As4 Cd1 Ge2 Mg1 (space group I-4), Li_Mg defect / r²SCAN+rVV10 with HSE06 band edges / E(0/-1) - E_VBM: 0.02 eV / E_CBM - E(0/-1): 1.09 eV
Al4 Ni1 Pt3 Sr2 (space group P-4m2) / r2SCAN / principal component of the electric field gradient at the strontium site: 2.12 ×10²¹ V/m² / η of the EFG at Sr: 0.43 / absolute value of eQV_zz/h at the strontium nucleus: 15.6 MHz / highest NQR transition frequency for Sr: 2.57 MHz / principal component of the electric field gradient at the nickel site: 2.60 ×10²¹ V/m² / η of the EFG at Ni: 0.00
C2 N2 Se2 Zn1 (space group C2/m), 0.5 GPa / rVV10 / atomic volume: 18.7 Å³ per atom
Al1 B4 Zr3 (space group Pmmm) / r2SCAN / volume-specific absorption cross-section σ_abs/V of a small sphere in H₂O (400–700 nm): 12 μm²/μm³ / volume-specific absorption cross-section σ_abs/V of a small sphere in H₂O (700–1350 nm): 5.3 μm²/μm³
PdAuO2 (space group C2/m) / r2SCAN / plasma frequency: 0.49 eV / rms band velocity at the Fermi level: 1.37 ×10⁵ m/s / resistivity–mean free path product (ρλ): 307 ×10⁻¹⁶ Ω m² / lowest plasma frequency ω_p: 0.42 eV / Drude plasma energy (maximum over directions): 0.57 eV / ρλ along the most favorable axis: 235 ×10⁻¹⁶ Ω m²
K2 Nd2 S6 U1 (space group C2/m) / r²SCAN+rVV10 (remark: 4f levels left out) / distance to the convex hull: 42 meV atom⁻¹ / crystal density: 4.09 g cm⁻³ / net magnetisation without the 4f contribution: 0.00 μB per formula unit / formation enthalpy with spin-orbit coupling: -2.010 eV per atom
Fe2B2O5 (space group P-1) / HSE06 / largest unsigned sphere-projected magnetic moment among iron sites: 3.44 μB
Au1 P1 Te1 (space group Cm), under uniaxial strain of +2.4% in the [010] direction, other dimensions fixed / PBEsol (remark: doubtful) / average v_F: 6.445 10⁵ m/s
C4H7KO6 (space group Cc) / r²SCAN+rVV10 / shear modulus: 12.1 GPa / Young's modulus (Y): 31.9 GPa / ν: 0.32 / crystal density: 1.83 g cm⁻³ / bulk modulus of elasticity: 25.9 GPa / universal anisotropy index (5G_V/G_R + K_V/K_R − 6): 2.9
Bi2 I1 Nd1 O4 (space group P4/mmm), mobile holes (h⁺) / r²SCAN + spin-orbit coupling / maximum power factor divided by relaxation time at 300 K: 17 ×10¹⁰ W/(m K² s) / maximum power factor divided by relaxation time at 600 K: 33 ×10¹⁰ W/(m K² s) / maximum power factor divided by relaxation time at 900 K: 48 ×10¹⁰ W/(m K² s)
Li3 S3 Sc2 Te3 Y1 (space group P31m), (10-10) biaxial strain, ε = -0.8% / r2SCAN / minimum optical phonon frequency ω_min at the Γ point (imaginary modes negative): 67.54 1/cm
Ge2 Ni2 U1 (space group I4/mmm) / r2SCAN / lightness (L*): 73 / a* value: 3 / b* value: 10 / CIELAB chroma: 10
Mo5 Nb6 Pt1 (space group Immm) / r2SCAN / calculated SOC-corrected band gap: 0.00 eV
S1 Sn1 (space group Cmcm), (001) slab, S1 Sn1 termination above S1 Sn1, from the bulk band edges / HSE06 / surface ionisation energy: 5.17 eV [experimental value: S1 Sn1 (Pnma): surface ionisation energy 4.71 eV (single crystal, 300 K, XPS)]
Fe11 In1 O16 (space group Cmcm) / r²SCAN+U / depth of the opposite-spin VBM below the overall VBM: 0.78 eV / width of the fully spin-polarized energy window above the CBM: 0.88 eV
MnP-type MoAs (space group Pnma) / r2SCAN / pressure dependence ∂ν_i/∂P of the highest-frequency vibration: 2.4 cm-1/GPa / mode gamma of the highest-energy phonon: 1.46 / minimum mode Grüneisen parameter for frequencies at or above 50 cm-1: 0.95 / elastic bulk modulus: 175 GPa
Ca1 H1 I1 O1 (space group C2/m) / r²SCAN+rVV10 / K/G: 2.53 / v_l: 3.59 km s⁻¹ / v_t: 1.83 km s⁻¹ / mean sound velocity v_m: 2.05 km s⁻¹ / Debye temperature θ_D: 222 K / glass limit of κ_lat: 0.54 W m⁻¹ K⁻¹
Ba2MgZrS5 (space group Cmc21) / r²SCAN+rVV10 (remark: without LO-TO splitting) / highest-frequency Γ mode without LO–TO splitting: 425 1/cm
Fe3 N1 Pt1 (space group Pm-3m) / r²SCAN + spin-orbit coupling / spin magnetization: 1.80 T [experimental value: saturation moment per atom 1.55 μB]
alpha-Ti, +1.5% shear, axes [11-20] and [1-100] / PBEsol / minimum optical phonon frequency ω_min at the Γ point (imaginary modes negative): 126.6 1/cm
Br8 In1 Na6 (space group Fm-3m) / r²SCAN+rVV10 / VB1–VB2 splitting in the spin channel of the VBM: 2.77 eV
α-Cu(IO3)2, transition: Néel / HSE06 fit to orders, Monte Carlo / T_N from exchange constants fitted to HSE06 energies of spin configurations: 2 K [experimental value: Néel temperature 8 K (by magnetic susceptibility, on a powder)]
Ba(IO3)2·H2O (space group C2/c) / r²SCAN + spin-orbit coupling / spin splitting ΔE_VB: 0.00 meV / linear-in-k valence-band spin-splitting parameter: 0.00 eV Å / conduction-band spin splitting Δ_c: 0.00 meV / conduction-band spin-splitting coefficient α: 0.00 eV Å
Hg1 Li1 Mg1 Sb1 (space group F-43m) / WC / minimum optical phonon frequency ω_min at the Γ point (imaginary modes negative): 75.24 1/cm
S3 Sn1 Zr1 (space group Pnma) / r²SCAN + spin-orbit coupling (remark: The undoped crystal's own electrons and holes change the coefficient by 10 μV/K or more up to 10¹⁸ per cm³ at 900 K, and the second set's often at heavier doping and lower temperature too. Those values hang on the gap, and on giving electrons and holes the same relaxation time. r2SCAN usually makes a gap too narrow. HSE06 gives these bands a gap of 1.52 eV) / intrinsic σ/τ along the a axis at 600 K: 9.4e-05 ×10¹⁸ per Ω m s / intrinsic σ/τ along the a axis at 900 K: 0.0052 ×10¹⁸ per Ω m s / b-axis electrical conductivity per relaxation time σ/τ of the undoped material at 600 K: 0.00033 ×10¹⁸ per Ω m s / b-axis electrical conductivity per relaxation time σ/τ of the undoped material at 900 K: 0.022 ×10¹⁸ per Ω m s / intrinsic electrical conductivity in the c direction divided by the relaxation time at 600 K: 5.8e-05 ×10¹⁸ per Ω m s / intrinsic electrical conductivity in the c direction divided by the relaxation time at 900 K: 0.0035 ×10¹⁸ per Ω m s
As1 Mo2 Si1 (space group P-6m2) / r²SCAN, with independent particles / extinction coefficient k of the film at 193 nm: 2.46 / film RI at 193 nm: 2.61 / film thickness required to reach an optical density of 3 at 193 nm: 41 nm
Nd3IrO7 (space group Pm) / r2SCAN / per-atom electron population of the occupied Nd(5d) states: 1.2 / occupied Nd 5d band centre relative to the VBM: -3.36 eV / per-atom electron population of the occupied Ir(5d) states: 6.3 / occupied Ir 5d band centre relative to the VBM: -4.37 eV / per-atom electron population of the occupied O(2p) states: 4.9 / occupied O 2p band centre relative to the VBM: -3.11 eV
BaCaZrTiO6 (space group P4mm), on the lattice of BaPbZrTiO6 / r2SCAN / calculated E_gap: 1.98 eV
corundum-type V2O3 / MS2 / spin moment per V atom: 1.40 μB [experimental value: ordered moment 1.2 μB (for V)]
Mg2 O8 Pt3 (space group R-3m) / r2SCAN / m_h* (ab plane): 2.6 m_e / m_h* (∥ c): 3.0 m_e
SrSi7P10 (space group P1) / r2SCAN / electron effective mass: 0.39 m_e
Ni1 Pt1 Sc2 (space group P4/mmm) / r2SCAN / principal component of the electric field gradient at the scandium site: 0.13 ×10²¹ V/m² / η of the EFG at Sc: 0.00 / absolute value of eQV_zz/h at the scandium nucleus: 0.673 MHz / highest NQR transition frequency for Sc: 0.144 MHz / principal component of the electric field gradient at the nickel site: 0.32 ×10²¹ V/m² / η of the EFG at Ni: 0.00